Simulation summary

With r2SCAN+rVV10, we obtain for KAlAs₂ (space group Fmmm, no. 69) a formation energy of -0.39 eV per atom.

With r²SCAN, we obtain for Ta₂Pd (space group P4/nmm, no. 129) a formation energy of -0.27 eV per atom.

With r²SCAN, we obtain for B2 ZrPd (space group Pm3̄m, no. 221) a formation energy of -0.58 eV per atom. As measured, ZrPd (Cm) has a formation enthalpy of -122.6 kJ/mol, or -0.6353 eV/atom (high-temperature mixing calorimetry at 1400 K).

With r²SCAN, we obtain for Th₂Cu₂In (space group P4/mbm, no. 127) a formation energy of -0.30 eV per atom.

With r2SCAN+D4, we obtain for iodic anhydride (I₂O₅) (space group P2₁/c, no. 14) a formation energy of -0.27 eV per atom. When it is measured, the formation enthalpy is -158.07 kJ/mol, or -0.23404 eV/atom (298 K).

Calculations on SrZnH₄ (space group I4₁/a, no. 88) with r²SCAN yield a formation energy of -0.38 eV per atom.

With r²SCAN, we obtain for KCd2TlSn (space group P4/nmm) a formation energy of -0.13 eV per atom.

Calculations on YAgSe₂ (space group P3m1, no. 156) with r²SCAN yield a formation energy of -1.42 eV per atom.